DFT-r2SCAN gives H2O2Sr (space group Pnma, #62) a r2SCAN gap without the coupling of 4.78 eV.

DFT-r2SCAN predicts that CaN2Sn (space group Pna2_1, #33) has a r2SCAN gap without the coupling of 1.80 eV. In the lab, CaN2Sn (R-3m) shows a band gap of 2.3 eV (UV-vis diffuse reflectance).

DFT-r2SCAN gives BiKO8Te2 (space group C2/c, #15) a r2SCAN gap without the coupling of 2.47 eV.

DFT-r2SCAN gives C11H9CdN7O4 (space group P-1) a r2SCAN gap without the coupling of 3.01 eV.

DFT-r2SCAN predicts that Al2CuLiS4 (space group I-4, #82) has a r2SCAN gap without the coupling of 2.72 eV.

DFT-r2SCAN gives Cs2KO7RbV2 (space group C2/m, #12) a r2SCAN gap without the coupling of 3.93 eV.

DFT-r2SCAN gives AlAs2Cs2Na (space group Ibam, #72) a r2SCAN gap without the coupling of 1.80 eV.

DFT-r2SCAN gives ordered Cs0.5Rb0.5Br0.5Cl0.5 (space group F-43m, #216) a r2SCAN gap without the coupling of 5.56 eV.

DFT-r2SCAN predicts that F4H2Rb2Si (space group C2/m, #12) has a r2SCAN gap without the coupling of 7.02 eV.

DFT-r2SCAN gives Cl2H6N2Sr (space group C2/m, #12) a r2SCAN gap without the coupling of 5.53 eV.

DFT-r2SCAN gives C18H14ClNO3 (space group P21) a r2SCAN gap without the coupling of 3.56 eV.

DFT-r2SCAN gives Br5Ca2Cs3I2 (space group I4/mmm, #139) a r2SCAN gap without the coupling of 4.84 eV.